First-principles data

neodymium tetraboride (P4/mbm) by MS2 → volume per atom 11 Å³/atom; vs measured: volume = 10.56 Å³/atom (diffraction)